crystal; space group; system; theory; remark; result; observed
RbSmMo2O8; Pbcn; F on O's site, site 8d at 0.24 0.41 0.68; r2SCAN with HSE06 band edges; -; "N_unpaired (q = +1) 0.00; N_unpaired (q = 0) 1"; -
Ba2Ca3Ag2; C2/m, monoclinic; -; r2SCAN+SOC; -; electronic density of states near the Fermi level (within about 0.2 eV) 0.859 states/eV per atom; -
monoclinic potassium hexabromostannate(IV); -; -; r2SCAN+rVV10; -; "energy above hull (E_hull) 0.0 meV/atom; E_coh per atom 2.94 eV per atom; density ρ 3.90 g/cm3; formation energy with SOC -1.359 eV per atom"; "formation enthalpy = -1214 kJ/mol (at 298 K, by solution calorimetry); K2SnBr6 (phase not stated): density = 3.78 g/cm³"
Sr3Lu4O9; R3, rhombohedral; -; DD-RSH-CAM; -; "calculated largest energy gap near the Fermi level 6.563 eV; calculated E_gap (HOMO-LUMO) 6.563 eV"; -
ZrRuAl; P-62m, hexagonal; -; GGA-PBEsol; -; cell volume per atom 17 A^3/atom; -
BaSnZrTiO6; P4mm, tetragonal; -2.25% biaxial strain in the (001) plane, other dimensions held; GGA-PBEsol; -; calculated band gap 1.1 eV; -
Y3Au5; P-62m, hexagonal; -; r²SCAN; -; "bandwidth of hyperbolic dispersion 0.00 eV; absorptive part ε2 of the interband dielectric function averaged from 800 to 2500 nm 45"; -
Ti4CP2; Pbam, orthorhombic; -; r²SCAN; -; absorptive part ε2 of the interband dielectric function averaged from 800 to 2500 nm 34; -
L12 Pd3Sn; Pm-3m; -; HSE06+D3; -; cell volume per atom 15 A^3/atom; volume = 15.61 Å³/atom (diffraction)
ordered PbSe0.5Te0.5; P4/nmm, tetragonal; +1.6% biaxial strain in the (001) plane; r²SCAN; -; "total energy per atom referenced to zero strain 6.191 meV/atom; average in-plane stress (tensile positive) 1.837 GPa"; -
In2AlP2As; Cm; neutral Al vacancy (next to 1 As and 3 P), 36-atom cell, from the pure elements; MACE-MPA-0 (machine-learned potential); -; defect formation energy 3.1 eV; -
CuScS2; P2/m, monoclinic; -; HSE; -; calculated band gap 1.7 eV; CuScS2 (P3m1): band gap = 2.05 eV (powder, diffuse reflection spectroscopy)
MgNiTiO(PO4)2; Pnma, orthorhombic; -; r2SCAN+U; -; net magnetization 0.1 μB/atom; -
pyrophanite (manganese(II) titanate); R-3, rhombohedral; -; the RPA on the spins' coupling (on r2SCAN+U's orbitals); -; RPA energy gain of ferromagnetic over antiparallel alignment -30 meV per magnetic atom; -
Ba3Au3Zn8; Immm, orthorhombic; -; r²SCAN; -; DOS at the Fermi level (SOC included) 0.44 per eV per atom; -
YPd5P(001); P4/mmm, tetragonal; -; r²SCAN; -; surface energy 1.3 J/m^2; -
ordered Ga0.8Al0.2P; I-4m2, tetragonal; -; GGA-PBEsol; -; "harmonic mean of the directional hole effective masses 0.234 m_0; isotropic shear modulus μ (Hill approximation) 51.41 GPa; Hill Young's modulus EH 128.5 GPa; C11 163.5 GPa; C12 31.47 GPa"; -
Hg3STe2; Cmc2_1, orthorhombic; -; SG4; -; heat of formation -0.1 eV per atom; -
Zr2Zn2Ga; C2/m; -; r²SCAN; -; "mean Bader charge on zirconium atoms 1.35 e; mean Bader charge on zinc atoms -0.93 e; mean Bader charge on gallium atoms -0.84 e"; -
Ni3Ga2SbO8; R-3m, rhombohedral; -; r²SCAN; -; "shear modulus G 72 GPa; Young's modulus E 191 GPa"; -
CuInCr4Se8; F-43m; -; r²SCAN; -; "energy above hull (E_hull) 0.0 meV/atom; E_coh per atom 3.68 eV per atom; density ρ 5.62 g/cm3"; -
CdTiBr6; R-3, rhombohedral; -; HSE; -; lowest zone-center optical phonon frequency (negative if imaginary) 24.90 cm⁻¹; -
ordered CuGaTe0.5Se1.5; C2, monoclinic; holes; r2SCAN with spin–orbit coupling; The undoped crystal's own electrons and holes change the coefficient by 10 μV/K or more up to 10¹⁸ per cm³ at 600 K and up to 10¹⁹ at 900 K, and the second set's often at heavier doping and lower temperature too. Those values, of which some even have their sign reversed, hang on the gap, and on giving electrons and holes the same relaxation time. r2SCAN usually makes a gap too narrow. HSE06 gives these bands a gap of 1.22 eV; "largest ratio of power factor to scattering time at 300 K 10 ×10¹⁰ W/(m K² s); largest ratio of power factor to scattering time at 600 K 35 ×10¹⁰ W/(m K² s); largest ratio of power factor to scattering time at 900 K 58 ×10¹⁰ W/(m K² s)"; -
amorphous Ga12Ge11Se77; -; -; r2SCAN+D3; a learned potential made the glass; formation energy -0.203 eV per atom; -